Within r2SCAN+rVV10, monoclinic C4H4Br2O4 (P21/c) is found to have a volume per atom of 12.5 Å3/atom. Experiment gives C4H4Br2O4 (P21/c) a volume of 13.29 Å³/atom (173 K, diffraction).
tetragonal Al1 Nb1 Ti1 W1 (P4mm) was studied in PBEsol, where its K0 equals 171 GPa.
Within MACE-MPA-0 (machine-learned potential), tetragonal Pb1 Te2 Zn1 (P-4m2) is found to have a volume per atom of 38.1 Å3/atom.
Within r2SCAN, orthorhombic As1 P1 Ru1 (Pmn21) is found to have a ΔEf of -0.56 eV atom⁻¹.
orthorhombic Be1 N4 W1 Zn2 (Pmn21) was studied in HSE06, where its theoretical minimum direct energy gap equals 4.01 eV, its theoretical energy gap including spin-orbit interaction equals 3.89 eV and its theoretical SOC-corrected minimum direct gap equals 3.96 eV.
Within r2SCAN+rVV10, monoclinic Mn1 S4 Te1 (P2/m) is found to have a plasma energy ħω_p of 0.37 eV, a vF,rms of 1.81 ×10⁵ m/s, a bulk resistivity × electron mean free path of 768 ×10⁻¹⁶ Ω m², a ħω_p,min of 0.19 eV, a max. plasma freq. of 0.50 eV and a resistivity scaling figure of merit ρλ for the best axis of 484 ×10⁻¹⁶ Ω m².
trigonal Br6 Ga1 Rb1 U1 (P-31c) was studied in r2SCAN+U, where its average QTAIM charge of Rb equals 0.88 e, its average QTAIM charge of Ga equals 0.71 e, its average QTAIM charge of U equals 2.26 e and its average QTAIM charge of Br equals -0.64 e.
AgCuCdSiSe4 (I-4) was studied in r2SCAN, where its average Ag vibrational frequency ωav equals 76 cm⁻¹, its average Cu vibrational frequency ωav equals 115 cm⁻¹, its average Cd vibrational frequency ωav equals 90 cm⁻¹, its average Si vibrational frequency ωav equals 346 cm⁻¹ and its average Se vibrational frequency ωav equals 154 cm⁻¹.
Fm-3m TaN(100) on I4/mmm Mn2Au(001) was studied in r2SCAN+rVV10, where its ideal work of separation equals 1.76 J m⁻², its shortest nearest-neighbour distance across the interface equals 2.55 Å and its junction contact potential equals -0.67 eV.
rhombohedral Mn3 O24 P6 Te2 Ti1 (R3) was studied in r2SCAN+U, where its volume per atom equals 13.5 Å3/atom.
Within r2SCAN+rVV10, triclinic P1 Se3 Te1 Y1 (P-1) is found to have a convex hull distance ΔE_hull of 74 meV per atom, an E_coh of 3.97 eV atom⁻¹, a ρ of 4.86 g/cm³ and a spin-orbit-corrected formation energy per atom of -0.886 eV atom⁻¹.
Within r2SCAN, orthorhombic Al4 Au1 Pt1 Y2 (Amm2) is found to have a theoretical energy gap including spin-orbit interaction of 0.00 eV.